Simulation summary

* In3AgAs2Se2 [P-4m2]: r²SCAN+rVV10 phonon mean free path at 50% cumulative lattice thermal conductivity at room temperature (BTE, r2SCAN) 12.1 nm, four-phonon contribution to the total scattering rate of heat-carrying phonons at room temperature (BTE, r2SCAN) 35.7 %
* PuLi2Cl8 [C2/m]: r²SCAN+rVV10 in-plane hole effective mass 3.2 mₑ, density-of-states mass m_d* for holes 5.9 mₑ, VB effective density of states at room temperature 3.6e+20 per cm³, energy offset ΔE to the next same-spin valence band 0.11 eV, energy offset to the valence-band maximum of the other spin channel 0.52 eV
* monoclinic lead selenate: DFT (r2SCAN) V/N 15.1 Å³ per atom [observed: volume 14.95 Å³/atom (diffraction)]
* NiO (100) on top of RbN3 (112): r²SCAN+rVV10 ideal work of separation (W_sep) 0.63 J/m², minimum atom–atom distance between film and substrate 2.12 Å, interface dipole 1.57 eV
* PrKGeS4 [P21]: r²SCAN+rVV10 electron band mass 1.20 mₑ
* W2U11Li8Na2O44 [P-1]: DFT (r2SCAN) number of 2p electrons per oxygen atom in filled states 4.5, VBM-referenced center of mass of the occupied O 2p partial DOS -2.53 eV
* BaZnNiF7 [P21/c]: r²SCAN+U theoretical energy band gap 1.04 eV
* ordered LiMg0.5Cd0.5N [R3m]: PBEsol+SOC orientationally averaged effective hole mass (harmonic average) 0.349 mₑ
* Pb(OH)I [Pnma], C on O's site: r²SCAN with HSE06 band edges zero-phonon line energy E_ZPL for capture of an electron by the defect with charge +1 1.87 eV, lattice relaxation energy for electron capture by the +1 charge state 0.94 eV, avg. phonon energy (e⁻ capture at q = +1) 49 meV, classical electron capture barrier for charge state +1 0.23 eV, PL band maximum ħω_max for radiative capture of a CBM electron in charge state +1 0.92 eV, free-to-bound emission linewidth at room temperature (electron capture in charge state +1) 0.59 eV
* SnIn3 [Immm]: DFT (r2SCAN) Fermi-level density of states 0.46 per eV per atom
* PtPd2W [P4mm]: DFT (r2SCAN) PDOS(E_F) of tungsten 5d orbitals per eV per atom of W 0.95, PDOS(E_F) of palladium 4d orbitals per eV per atom of Pd 0.58, PDOS(E_F) of platinum 5d orbitals per eV per atom of Pt 0.63
* Sn2TiO4 [P42/mbc], In_{Sn} center, under the most favorable growth conditions for the defect: r²SCAN with HSE06 band edges E_form (E_F at midgap) 0.85 eV
* GaSr2N [Pnma]: r²SCAN+rVV10 Fermi-level density of states 0.36 per eV per atom
* interface between Cu (001) and paratellurite-structured TeO2 (101): r²SCAN+rVV10 (remark: this method failed a lab check: a work of adhesion's change between two substrates) separation work 0.85 J/m², effective work of adhesion min(W_sep, 2γ_metal) 0.85 J/m², θ_c 125 degrees
* BaY2CuO5 [Pnma]: hybrid DFT (HSE06) theoretical smallest valence-to-conduction band separation at the same k-point 3.78 eV
* US4Cl [P-1]: r²SCAN+rVV10 formation energy from the elements -1.11 eV atom⁻¹
* CuV3O8 [P-1]: r²SCAN+rVV10 (remark: with most of the surface rearranged) elongation of the equilibrium crystal shape 1.17, flatness of the equilibrium crystal habit 1.68, Wulff area fraction of the main facet family 44 %, Wulff-shape surface energy Σγ_hkl A_hkl/ΣA_hkl 0.41 J/m², formation energy ΔE_f for a 5 nm crystallite -2.207 eV atom⁻¹, sphericity of the equilibrium crystal shape 0.81
* o-zirconium(IV) nitride: hybrid DFT (HSE06) V/N 12.3 Å³ per atom [observed: Zr3N4 (I-43d): volume 10.94 Å³/atom (diffraction)]
* RhNiSc3 [P21/m]: DFT (r2SCAN) number of 3d electrons per scandium atom in filled states 1.8, mean energy of the filled scandium 3d states measured from the Fermi level -2.01 eV, number of 3d electrons per nickel atom in filled states 8.9, mean energy of the filled nickel 3d states measured from the Fermi level -2.28 eV, number of 4d electrons per rhodium atom in filled states 8.5, mean energy of the filled rhodium 4d states measured from the Fermi level -2.85 eV
* MgTiCu4Al2 [P4/mmm]: DFT (r2SCAN) bulk modulus K 123 GPa
* RuTlO4 [P2]: DFT (r2SCAN) formation energy from the elements -0.93 eV atom⁻¹
* barium tetrafluorostannate [P4/nmm], valence-band holes: HSE06 + SOC peak thermoelectric power factor per relaxation time at room temperature 25 ×10¹⁰ W/(m K² s), peak thermoelectric power factor per relaxation time at 600 K 41 ×10¹⁰ W/(m K² s), peak thermoelectric power factor per relaxation time at 900 K 46 ×10¹⁰ W/(m K² s)
* Os on InAs(001): DFT (r2SCAN) γ_int 1.86 J/m²
* Mg2Si (111) on top of MoSe2 (0001): r²SCAN+rVV10 ideal work of separation (W_sep) 0.489 J/m², minimum atom–atom distance between film and substrate 2.76 Å, interface dipole -1.15 eV
* PtTi4C2 [Cmcm]: DFT (r2SCAN) unscreened Drude plasma energy 3.53 eV, lowest principal unscreened plasma frequency 1.93 eV, position of the lowest plasmon resonance 13.13 eV, solar absorptance α_s (opaque) 44 %, daylight transmission at 10 nm thickness 29 %, width of the photon-energy range with hyperbolic dispersion 0.00 eV
* Pt2Pd3Ni4 [C2/m]: DFT (r2SCAN) elastic constant C44 94.1 GPa, elastic constant C55 71.1 GPa, elastic constant C66 102 GPa, elastic constant C15 37.2 GPa, elastic constant C25 -4.8 GPa, elastic constant C35 -24.3 GPa
* Cr2AlMnSe6 [R3]: DFT (r2SCAN) principal component of the electric field gradient at the manganese site 0.00 ×10²¹ V/m², principal component of the electric field gradient at the aluminum site 0.47 ×10²¹ V/m², Al quadrupolar asymmetry parameter η_Q 0.00, absolute value of eQV_zz/h at the aluminum nucleus 1.66 MHz, maximum aluminum nuclear quadrupole resonance (NQR) frequency 0.499 MHz
* Mn2Hf(0001) surface [P63/mmc], top layer a half-occupied layer of Mn, then Hf: DFT (r2SCAN) sphere-integrated magnetisation of the outermost manganese atoms 3.94 Bohr magnetons
* ordered NaGaTe0.5Se1.5 [C2]: hybrid DFT (HSE06) theoretical smallest valence-to-conduction band separation at the same k-point 2.69 eV, theoretical electronic band gap E_g with SOC included 2.60 eV, theoretical E_g^dir (with SOC) 2.60 eV
* GaSc2N3 [P2/m]: hybrid DFT (HSE06) theoretical E_g (direct) 1.709 eV
* Zr4TiFe5 [P4/mmm]: DFT (r2SCAN) avg. Bader charge (Zr) 1.21 e, avg. Bader charge (Ti) 1.16 e, avg. Bader charge (Fe) -1.20 e
* cubic rubidium hexafluorotitanate, valence-band holes: r²SCAN + SOC (remark: The holes are so heavy that they may hop rather than move in bands, which the calculation assumes) absolute Seebeck coefficient S(T = 600 K) at doping level N = 1e+18 cm⁻³ 892 μV K⁻¹, absolute Seebeck coefficient S(T = 600 K) at doping level N = 1e+19 cm⁻³ 694 μV K⁻¹, absolute Seebeck coefficient S(T = 600 K) at doping level N = 1e+20 cm⁻³ 496 μV K⁻¹, absolute Seebeck coefficient S(T = 600 K) at doping level N = 1e+21 cm⁻³ 296 μV K⁻¹